DFT results

Compound & Symmetry & System & Method & Remark & Result & observed \\
\hline
CdAs$_{2}$ & I4$_{1}$22 & - & r²SCAN+rVV10 & - & vibrational free energy (50 K) 26 meV/atom; vibrational free energy (100 K) 20 meV/atom; vibrational free energy (200 K) -4 meV/atom; vibrational free energy (298 K) -40 meV/atom; vibrational free energy (600 K) -191 meV/atom; vibrational free energy (1000 K) -451 meV/atom & - \\
MgSc$_{3}$Au$_{2}$ & Pmc2$_{1}$ & substitutional Pb on the Mg site ($\mathrm{Pb_{Mg}}$), 1 of 4 replaced & r2SCAN meta-GGA & - & density of states within about 0.4 eV of the Fermi level 0.613 states/eV per atom & - \\
RbCoCrF$_{6}$ & C2/m & - & r²SCAN+U & has imaginary modes; without LO-TO splitting & highest zone-center phonon 614 cm-1 & - \\
NiPtTe$_{2}$ & P3m1 & - & r²SCAN+rVV10 & - & width of hyperbolic range 0.00 eV; mean interband ε2 from 800 to 2500 nm 23 & - \\
W$_{2}$ZnO$_{4}$ & Fd$\bar{3}$m & - & HSE06 hybrid DFT & - & lowest optical phonon at the zone centre (negative if imaginary) -523.9 cm⁻¹ & - \\
ML BiOBr on a Tl (0001) electrode & - & - & r²SCAN+rVV10 with HSE06 band edges & this method failed a lab check: a barrier's change between two contacts, against spectra & hole barrier 3.636 eV & - \\
TaIrNiZn & I$\bar{4}$m2 & substitutional Fe on the Ir site ($\mathrm{Fe_{Ir}}$), 1 of 8 replaced & r2SCAN meta-GGA & - & density of states within about 0.4 eV of the Fermi level 0.377 states/eV per atom & - \\
Al4GeSb2Se & I-42m & - & r2SCAN meta-GGA & - & computed band gap 1.11 eV & - \\
SrRh$_{2}$P$_{2}$ & P3$_{2}$21 & - & r2SCAN meta-GGA & - & field gradient Vzz (Sr) -3.58 ×10²¹ V/m²; field gradient's asymmetry (Sr) 0.93; quadrupole coupling size (Sr) 26.4 MHz; highest NQR line (Sr) 4.08 MHz; field gradient Vzz (P) -2.26 ×10²¹ V/m²; field gradient's asymmetry (P) 0.45 & - \\
K$_{2}$Am$_{3}$O$_{6}$ & C2/m & - & r2SCAN meta-GGA & - & magnetisation 0.97 T; spin polarisation at Fermi level 100 % & - \\
GaV$_{2}$O$_{4}$ & I4$_{1}$md & - & HSE06 hybrid DFT & - & mean altermagnetic splitting in HSE06 0.081 eV & - \\
HfWGa & Pmmn & - & r2SCAN meta-GGA & - & field gradient Vzz (Hf) 15.3 ×10²¹ V/m²; field gradient's asymmetry (Hf) 0.49; quadrupole coupling size (Hf) 1249 MHz; highest NQR line (Hf) 261 MHz; field gradient Vzz (W) -9.26 ×10²¹ V/m²; field gradient's asymmetry (W) 0.16 & - \\
CoGaSn & C2/m & - & r2SCAN meta-GGA & - & formation energy 0.03 eV/atom & - \\
RbYO$_{2}$ & R$\bar{3}$m & Y-on-Rb antisite ($\mathrm{Y_{Rb}}$) & r²SCAN with HSE06 band edges & further charges may be stable & zero phonon line (hole capture at charge +1) 4.24 eV; relaxation energy (hole capture at charge +1) 1.20 eV; mean phonon energy (hole capture at charge +1) 40 meV; lower bound on the Huang Rhys factor (hole capture at charge +1) 30.1; classical barrier to nonradiative capture (hole capture at charge +1) 1.92 eV; emission peak if radiative (hole capture at charge +1) 3.04 eV & - \\
Fr$_{2}$NbBr$_{4}$Cl$_{2}$ & I4/mmm & - & r²SCAN+rVV10 & - & largest spin moment within a sphere 0.62 μB & - \\
LaZnSi & P6$_{3}$/mmc & - & DFT (PBEsol) & - & bulk modulus 84 GPa & - \\
CS$_{14}$ & R$\bar{3}$m & - & r²SCAN+rVV10 & - & volume 25.4 Å³/atom & volume = 25.30 Å³/atom (diffraction) \\
Ti$_{3}$CoPd$_{2}$ & P4/mmm & neutral Ti-on-Pd antisite ($\mathrm{Ti_{Pd}}$), 24-atom simulation cell & r2SCAN meta-GGA & doubtful: it relaxed to a cell whose proportions differ from the given one's by over 8% & density of states within about 0.4 eV of the Fermi level 0.917 states/eV per atom; spin polarisation near the Fermi level 22.13 %; net spin moment of the cell 9.708 μB; largest spin moment on one atom 1.490 μB & - \\
LaB$_{2}$O$_{4}$Cl & P$\bar{1}$ & - & r2SCAN meta-GGA & - & electron density of states mass 44 m_e; effective density of conduction states at 300 K 7.3e+21 per cm³; distance to the next conduction band 0.00 eV; hole mass 2.6 m_e; hole density of states mass 6.3 m_e; effective density of valence states at 300 K 4e+20 per cm³ & - \\
BaAl2In2O7 & P63/m & at 4.5 GPa & r2SCAN meta-GGA & - & shear modulus (Hill average) 65.08 GPa; Young's modulus (Hill average) 171.8 GPa; elastic constant C11 241.2 GPa; elastic constant C12 125.3 GPa; elastic constant C13 103.9 GPa & - \\
Mg$_{6}$HfS$_{8}$ & Fm$\bar{3}$m & temp. 600 K & r2SCAN meta-GGA & - & frequency below which heat is carried (50%) 63 cm-1; frequency below which heat is carried (90%) 239 cm-1 & - \\
Hf$_{3}$Pd$_{2}$CuZn$_{3}$ & P$\bar{6}$2m & - & LDA+SOC & - & density of states within about 0.4 eV of the Fermi level 0.615 states/eV per atom & - \\
TcSi & P2$_{1}$3 & - & r2SCAN meta-GGA & - & states at the Fermi level per eV per atom of its element (Tc 4d) 1.18; states at the Fermi level per eV per atom of its element (Si 3p) 0.11 & - \\
LiSbSe$_{2}$ & Pnma & - & r²SCAN+rVV10 & - & volume 25.1 Å³/atom & - \\